DFT results

trigonal KCoTe₂ (P3̄m1), element: Te / a learned potential, harmonic, at constant volume, on a structure that the potential relaxed and DFT didn't / harmonic phonon heat capacity at 298 K calculated with a machine-learned potential 95.6 J/(mol K)
α-cesium chloride (CsCl) (Pm3̄m), pressurized to 4.5 GPa / PET-OMAD-S (machine-learned potential) / orientation-averaged linear thermal expansion coefficient α_L(300 K) 21.69 10⁻⁶/K / mean Gruneisen parameter ⟨γ⟩ (300 K) 1.834 / Cp (300 K) 50.28 J/(mol K) / entropy at 298.15 K 86.66 J/(mol K); vs measured: CsCl (Pm-3m) at ambient pressure: linear thermal expansion coefficient = 53 10⁻⁶/K, Grüneisen parameter = 1.97 (expansion), heat capacity = 52.48 J/(mol K) (300 K), standard entropy = 101 J/(mol K) (298.15 K, evaluated compilation)
cubic niobium iron antimonide (NbFeSb) (F4̄3m) / PBEsol / orientation-averaged linear thermal expansion coefficient α_L(300 K) 6.517 10⁻⁶/K / mean Gruneisen parameter ⟨γ⟩ (300 K) 1.619 / Cp (300 K) 69.09 J/(mol K) / entropy at 298.15 K 83.10 J/(mol K); vs measured: linear thermal expansion coefficient = 9 10⁻⁶/K (polycrystal, 99% dense, 300 to 1073 K, push-rod dilatometer)
SbO(PO4) (C2/c) / PET-OMAD, quasi-harmonic to first order, at constant pressure (on a structure that the potential relaxed and DFT didn't) / heat capacity at constant pressure at 300 K by a learned potential 116.9 J/(mol K)
monoclinic LuTi₂Se₄ (C2/m), double counting: fixed, kelvin: 600 / PBEsol+DMFT at 600 K with a fixed double counting / percentage of magnetic-ion-derived states at the poorer edge of the DMFT gap E_g, reported as 0 if E_g is zero or set by a wide band 0.0 % / electronic heat capacity coefficient by DMFT 25.9 mJ/(mol K²)
hexagonal ThPtGe (P6₃mc) / PBEsol, quasi-harmonic to first order, at constant pressure, with the electrons' part, if any / constant-pressure heat capacity at room temperature calculated with PBEsol 74.1 J/(mol K)
rhombohedral Cu₆Hg₃Sb₄S₁₂ (R3) / harmonic phonons in HSE06 (as a correction to r2SCAN's) / S_vib (298 K, HSE06) 912 J/(mol K) / lattice heat capacity at 298 K from HSE06 harmonic phonons 578 J/(mol K) / lowest phonon frequency at cell-doubling wavevectors (HSE06, negative if imaginary) 28 1/cm / upper edge divided by lower edge of the lowest-frequency gap in the HSE06 phonon spectrum (set to 1 without a gap) 1.46 / ω_max(Γ) (HSE06, no LO-TO splitting) 358 1/cm / minimum phonon frequency ω_min from the HSE06 hybrid functional (negative if imaginary, otherwise 0) 0 1/cm
tetragonal BeZr₂Te₂ (I4/mmm) / PET-MAD, harmonic (on a structure that the potential relaxed and DFT didn't) / first phononic band gap edge ratio from a machine-learned interatomic potential (upper/lower, 1 when there is no gap) 1 / ZPE (MLIP) 29.7 meV per atom / vibrational contribution to the entropy at T = 298 K (ML potential) 181.0 J/(mol K) / harmonic phonon heat capacity at 298 K calculated with a machine-learned potential 117.5 J/(mol K)